AgCu2SbTe4 in I-42m, -1.5% biaxial strain in the (110) plane
functional: DFT-PBEsol
volume: 28 Å³ per atom

Rh$_{2}$CuSn in P4/mmm, No. 123
functional: DFT-r2SCAN
volume: 15 Å³ per atom
observed: Rh2CuSn (Fm-3m): volume 14.51 Å³/atom (diffraction)

CoC$_{2}$N$_{2}$S$_{2}$ in C2/m, No. 12, under 1.5 GPa pressure
functional: rVV10
remark: doubtful
volume: 15 Å³ per atom
observed: CoC2N2S2 (C2/m) at ambient pressure: volume 16.55 Å³/atom (2 K, diffraction)

Ag$_{3}$Mg$_{2}$SnS$_{6}$ in C2/m, No. 12
functional: DFT-r2SCAN
volume: 19 Å³ per atom

Sc4S2TeSeCl4 in Cm
functional: HSE06+D3
volume: 26 Å³ per atom

D022 MoNi$_{3}$
functional: DFT-r2SCAN
volume: 12 Å³ per atom
observed: MoNi3 (Pmmn): volume 11.90 Å³/atom (diffraction)

LiPtPd$_{2}$ in P4/mmm, No. 123
functional: DFT-r2SCAN
volume: 14 Å³ per atom

Co3Al5 in Cmmm
functional: DFT-PBEsol
volume: 12 Å³ per atom

Cu$_{2}$SnTe$_{3}$ in Imm2, No. 44
functional: DFT-PBEsol
volume: 28 Å³ per atom

CaFeCoGe2 in I-4m2
functional: DFT-r2SCAN
volume: 17 Å³ per atom

Ag7CuF12 in R-3
functional: DFT-r2SCAN
volume: 14 Å³ per atom

AgTaSb$_{2}$S$_{6}$ in P2$_{1}$/c, No. 14
functional: r2SCAN+rVV10
volume: 23 Å³ per atom

Li2Ag3PuO6 in C2/m
functional: r2SCAN+U
volume: 13 Å³ per atom

Mg$_{3}$Fe$_{13}$V$_{8}$O$_{32}$ in C2/m, No. 12
functional: DFT-r2SCAN
volume: 10 Å³ per atom

CaS$_{2}$ in Immm, No. 71
functional: DFT-r2SCAN
volume: 24 Å³ per atom

B$_{7}$N$_{2}$P$_{4}$As in R3m, No. 160
functional: GFN1-xTB (tight binding)
volume: 10 Å³ per atom

ZrPdAg$_{2}$ in I4/mmm, No. 139
functional: BEEF-vdW
volume: 18 Å³ per atom

Bi$_{3}$S$_{4}$ in R$\bar{3}$m, No. 166, (0001) in-plane biaxial strain of +0.8%
functional: rVV10
volume: 27 Å³ per atom

LiGdS$_{2}$ in R$\bar{3}$m, No. 166
functional: DFT-r2SCAN
volume: 21 Å³ per atom

MgCr$_{6}$Ge$_{6}$ in Amm2, No. 38
functional: DFT-r2SCAN
volume: 15 Å³ per atom

VMoAu in C2/m, No. 12
functional: DFT-r2SCAN
volume: 16 Å³ per atom

α-ZrSi
functional: DFT-r2SCAN
volume: 18 Å³ per atom
observed: volume 17.41 Å³/atom (diffraction)

HfTa3C4 in Pm-3m
functional: DFT-r2SCAN
volume: 11 Å³ per atom

LuSc$_{2}$Pd$_{4}$Si$_{4}$ in Immm, No. 71
functional: DFT-r2SCAN
volume: 16 Å³ per atom

Fe$_{3}$GaSi$_{2}$ in P4/mmm, No. 123
functional: PET-OMat-S (machine-learned potential)
volume: 11 Å³ per atom

Mn(NH$_{2}$)$_{2}$ in I$\bar{4}$2d, No. 122
functional: r2SCAN+rVV10
volume: 9 Å³ per atom
observed: Mn(NH2)2 (I41/acd): volume 9.42 Å³/atom (diffraction)

ZrPtGe in Pnma, No. 62
functional: r2SCAN+D4
volume: 17 Å³ per atom
observed: volume 16.91 Å³/atom (295 K, diffraction)

CrFeGe in P$\bar{3}$m1, No. 164
functional: DFT-r2SCAN
volume: 13 Å³ per atom

PbSn2ZnTe4 in C2/m
functional: DFT-HSE06
volume: 31 Å³ per atom

Tl$_{2}$Ag$_{2}$TiS$_{4}$ in P4$_{2}$/mcm, No. 132
functional: r2SCAN+rVV10
volume: 25 Å³ per atom

moncheite (PtTe$_{2}$)
functional: r2SCAN+rVV10
volume: 25 Å³ per atom
observed: volume 24.43 Å³/atom (diffraction)

In$_{2}$GaI$_{3}$ in Immm, No. 71
functional: r2SCAN+rVV10
volume: 39 Å³ per atom